Simulation summary

Within HSEsol, a sheet of PbSb2Te4 (two layers, parallel, Te over a deeper Te) is found to have a theoretical min. direct gap of 0.614 eV. Within DFT-HSE06, tetragonal Li2CaCO4 in I-42m is found to have a theoretical smallest direct band-gap energy E_g,dir of 7.36 eV. Within DFT-HSE06, BeGeN2 in Pna21 is found to have a theoretical smallest direct band-gap energy E_g,dir of 5.10 eV, a ρ_calc of 4.99 g/cc and an energy above the lowest-energy combination of other phases of -150 meV per atom. Experimentally, BeGeN2 (Pmc21) has a band gap of 4.9 eV (powder, diffuse reflectance). Within r2SCAN, for the best-conducting or the mean polarisation, orthorhombic MgPd2Sn in Cmcm (remark: above a zero of ε1 at 9.91 eV that is too damped to count) is found to have a lowest plasmon energy (best-conducting or mean polarization) of 10.70 eV. trigonal HfTi2C2N in P-3m1 was studied in DFT (LDA) (remark: doubtful: it includes the strain energy of another functional's geometry), where its formation energy equals -1.3 eV per atom. Ba in a 20 nm thick Ga23In13N36 layer was studied in HSE06 multiphonon and radiative capture in SRH statistics, where its log10 of the trap-assisted (SRH) recombination lifetime equals -8.53 s. monoclinic Rb3(OH)3·2H2O in Pm was studied in DFT-HSE06, where its theoretical VBM–CBM gap equals 5.5 eV. an orthorhombic W2MoSi6(001) slab in C222 (6.6 Å film) was studied in DFT (LDA) (remark: doubtful: it includes the strain energy of another functional's geometry), where its surface energy σ equals 2.4 J/m^2. Within PBE+D3(BJ), a sheet of ZrSnSe4 in P2/m (2 layers) is found to have a cleavage energy E_cl of 0.4 J/m^2. Within derived from HSE06 and from r2SCAN's bands fitted to HSE06's (with spin-orbit coupling), hexagonal Bi2S3 in P63mc (temperature: 300, bands: hse06, carriers: electrons, doping: 19) is found to have a bandgap calculated with spin–orbit coupling (SOC) of 0.71 eV. In experiments on Bi2S3 (orthorhombic, Pnma), the band gap is 1.3 eV. Within DFT-r2SCAN, Sr2MnReO6 in P21/c is found to have a ρ_calc of 6.78 g/cc, a cohesive energy per atom of 5.64 eV per atom and a N(E_F) of 0.20 per eV per atom. Within DFT-r2SCAN, orthorhombic K2LiNbO4 in Amm2 is found to have a d_h of 33.5 pC/N, a lowest eigenvalue of the piezoelectric strain tensor d_3jk (field along polar axis 3) of -10.6 pC/N, a highest piezoelectric charge constant in shear of 130.6 pC/N and a largest squared coupling factor of the thickness-shear mode of 62.0 %. Within DFT-r2SCAN, tetragonal V2NiAl7 in I4/mmm is found to have a shear modulus G of 106 GPa and a Young's modulus E of 253 GPa. Within DFT-PBEsol, zinc blende Si0.5Ge0.5 is found to have a theoretical min. direct gap of 1.641 eV. cubic KLi3TiSe4 in P-43m was studied in r2SCAN+rVV10, where its mean atomic volume equals 28 Å3/atom. rhombohedral Eu4N3Cl in R-3m was studied in DFT-r2SCAN, where its ρ_calc equals 7.68 g/cc, its cohesive energy per atom equals 4.54 eV per atom and its N(E_F) equals 1.55 per eV per atom. Within DFT-r2SCAN, hexagonal W2Be3Si in P63/mmc is found to have a mean atomic volume of 11 Å3/atom. Within DFT-PBEsol, antifluorite Li2Se in Fm-3m is found to have a mean atomic volume of 18 Å3/atom. Experimentally, Li2Se (Fm-3m) has a volume of 18.05 Å³/atom (diffraction). Within DFT-HSE06, ScInN2 in P4/mmm is found to have a theoretical VBM–CBM gap of 1.5 eV. Within PET-OMAD-S (machine-learned potential), a cubic V(110) slab in Im-3m (8.4 Å film) is found to have a surface energy σ of 2.4 J/m^2. In the lab, V (bcc, Im-3m) shows a mean surface energy of 2.5 J/m². tetragonal Mn3Fe2Ga2 in I4/mmm was studied in DFT-r2SCAN, where its net magnetization equals 0.0 μB/atom. cubic Ti3InN in Pm-3m was studied in DFT-r2SCAN, where its mean atomic volume equals 15 Å3/atom. Cr(SO4)Cl in P4/nmm was studied in DFT-r2SCAN, where its theoretical smallest direct band-gap energy E_g,dir equals 1.71 eV. hexagonal Rb2OsO4 in P-62m was studied in DFT-r2SCAN, where its maximum on-site magnetic moment equals 0.73 Bohr magnetons and its J_s equals 0.19 T.